| Formula | Space group | Case | observed | Method | Remark | Result |
|---|---|---|---|---|---|---|
| Ta3Re2 | I4/mmm | - | - | revTPSS | - | enthalpy of formation -0.39 eV/atom |
| Ba3Sr2Ti5O15 | C2/m | - | - | r2SCAN meta-GGA | - | volume 12.5 Å3/atom |
| CsTlPbF6 | P312, No. 149 | - | - | r²SCAN shifted to the HSE06 gap | - | long-wavelength refractive index 1.55; high-frequency dielectric constant 2.39; n at 589 nm 1.57; optical birefringence (λ → ∞) 0.055; birefringence at 589 nm 0.064; Abbe number (νd) 31 |
| Rb3K5H8 | R-3m, No. 166 | at T = 300 K | - | r2SCAN meta-GGA | - | phonon frequency at which cumulative κ_lat reaches 50% of the total 40 1/cm; phonon frequency at which cumulative κ_lat reaches 90% of the total 101 1/cm |
| Ag6PbF12 | R-3, No. 148 | - | - | r2SCAN meta-GGA | - | density of states at the Fermi energy including spin-orbit interaction 0.42 per eV per atom |
| RbFeO2 | P2_1/c, No. 14 | - | RbFeO2 (Pbca): ordered moment = 3.925 μB (for Fe, neutron powder diffraction) | r²SCAN+U | - | largest atomic magnetic moment 3.68 μB; μ0M 0.00 T; magnetic energy difference ΔE = E_other − EFM (lowest-energy other order) -328 meV per magnetic atom |
| Tl2S | P-3m1, No. 164 | - | Tl2S (R-3): band gap = 1.0 eV (approximate) | HSE06 hybrid DFT | - | computed direct gap Eg,dir 0.858 eV |
| Na2ZnSi2O6 | Fdd2 | - | - | r2SCAN meta-GGA | signs depend on the cell's orientation | clamped-ion electro-optic coefficient r23 -0.02 pm/V; clamped-ion electro-optic coefficient r13 0.10 pm/V; clamped-ion electro-optic coefficient r42 -0.02 pm/V; clamped-ion electro-optic coefficient r33 -0.12 pm/V; clamped-ion electro-optic coefficient r51 0.10 pm/V |